Simulation summary

Within WC, the (101) surface of Pd5Ni in P4/mmm (10.6 Å film) is found to have a net magnetic moment of 0.32 μB/atom. In the lab, Rh2Sm (Fd-3m) shows a saturation moment per atom of 0.11 μB (polycrystal, 2 K, vibrating sample magnetometry at 5 T). Rh$_2$Sm in #227 was studied in optB86b-vdW (remark: 4f moments left out), where its net magnetic moment equals 0.00 μB/atom. Sr2CrWO6 in P21/c was studied in r2SCAN+U, where its net magnetic moment equals 0.20 μB/atom. ferric bromide (FeBr$_3$) in #148 (P = 1 GPa) was studied in DFT-HSE06, where its net magnetic moment equals 0.00 μB/atom.